Computed values

Fe5Rh (C2/m), (100) facet, 8.6 Å slab / HSE06 / calculated electronic band gap: 0.00 eV
Sr4LaMn5O15 (C2/m) / r²SCAN+U / net magnetization: 0.00 Bohr magnetons per atom
Mg2Sn (Pnma) / r²SCAN / average atomic basin volume of magnesium from Bader analysis: 8.1 Å³ / average atomic basin volume of tin from Bader analysis: 55.0 Å³
F-43m GaSb(110) on Fd-3m La2Hf2O7(110) / r²SCAN+rVV10 with HSE06 band edges / Ev(GaSb) - Ev(La2Hf2O7): 3.42 eV / Ec(GaSb) - Ec(La2Hf2O7): -1.87 eV
InGa3O6 (Cm) / HSE06 / calculated electronic band gap: 3.36 eV; vs observed: In0.5Ga1.5O3 (alloy, monoclinic beta-Ga2O3 type (dominant), C2/m): band gap = 4.55 eV (film)
HgZn3Se4 (P-43m), cell parameters taken from HgZn3S4 / PET-OMAD-S (machine-learned potential) (remark: without LO-TO splitting) / top zone-centre optical mode: 281 cm-1
Y3Ir5B2 (P4/mbm) / r²SCAN / EFG Vzz (B): 0.31 ×10²¹ V/m² / magnitude of the B quadrupole coupling constant: 0.308 MHz
SrPS4 (P-1) / r²SCAN+rVV10 / bulk modulus B: 27 GPa
Ba3Sc2O5S (P4/mmm), at T = 600 K / r²SCAN / median velocity of phonons carrying heat along the best-conducting direction: 2.3 km/s / τ_median of heat carriers along the axis of largest κ: 1.3 ps
Li5Ga4 (P-3m1) / AM05 (remark: doubtful: it includes the strain energy of another functional's geometry) / ΔHf: -0.33 eV atom⁻¹
MnZrTe3 (P2_1/m) / r²SCAN+rVV10 / E_hull: 86 meV per atom / cohesive energy: 4.17 eV atom⁻¹ / density: 6.58 g/cm³ / formation energy per atom including spin-orbit coupling: -0.767 eV atom⁻¹
YFeRuSi2 (I-4m2) / r²SCAN / shear modulus G: 73.1 GPa / Young's modulus (Y): 188 GPa / Poisson's ratio (μ): 0.29 / density: 6.28 g/cm³ / bulk modulus under hydrostatic loading: 148 GPa / universal anisotropy index A^U: 0.25
MnAs4 (C2/m) / r²SCAN / closest As–As contact distance: 2.45 Å / Mn–As nearest-neighbor distance: 2.55 Å
Cs2MnTiTe4 (Fddd) / r²SCAN+rVV10 / volume: 40.2 A^3/atom
cubic boron nitride, V_{N}-H_{i} associate / HSE06 (remark: v_N–H_i(-1) can rearrange into a lower defect; v_N–H_i can rearrange into a lower defect; v_N can rearrange into a lower defect) / binding energy Eb for Fermi level at the conduction band minimum (positive means attraction): 3.05 eV
Sr2IrO3 (Immm) / r²SCAN / density of states at the Fermi level with spin-orbit coupling: 0.31 per eV per atom
BaSrBiF2 (I4mm) / r²SCAN+rVV10 / ε″ (interband, 3 eV): 0.28 / ε″ (interband, 5 eV): 7.6
C10H14B2Cl4N2O4Pt (P-1) / r²SCAN+rVV10 / E_hull: 195 meV per atom / cohesive energy: 4.75 eV atom⁻¹ / density: 2.36 g/cm³ / formation energy per atom including spin-orbit coupling: -0.568 eV atom⁻¹
CsTlSnSe3 (C2/m) / HSE06 / calculated minimum direct energy gap: 2.44 eV / calculated band gap with SOC: 2.16 eV / calculated minimum direct band gap with spin-orbit coupling: 2.38 eV
Ba3Pt4Sb4 (Immm), (100) facet / r²SCAN+rVV10 / WF: 3.08 eV
CsVAt3 (P63/mmc) / r²SCAN+rVV10 shifted to the HSE06 gap / long-wavelength refractive index: 2.06 / high-frequency relative permittivity: 4.26 / index of refraction at 589 nm: 2.13 / long-wavelength Δn: 0.026 / optical birefringence at 589 nm: 0.031 / Abbe coefficient: 21
K3Na2SnP3 (Cmce), K_{Na} defect, on the 8d position, fractional coordinates 0.24, 0, 0 / r²SCAN+rVV10 with HSE06 band edges / ε(0/+) − Ev: 0.20 eV / Ec − ε(0/+): 1.62 eV
LaRhBi2 (P4/nmm) / r²SCAN+rVV10 / bulk modulus B: 70 GPa
glassy Fe–Si–P (77 at.% Fe, 11 at.% Si and 12 at.% P) / r²SCAN (remark: a learned potential made the glass) / density: 6.990 g/cm³ / mean coordination: 12.26 / bond length averaged over all bonds: 2.558 Å / formation energy E_f: -0.109 eV atom⁻¹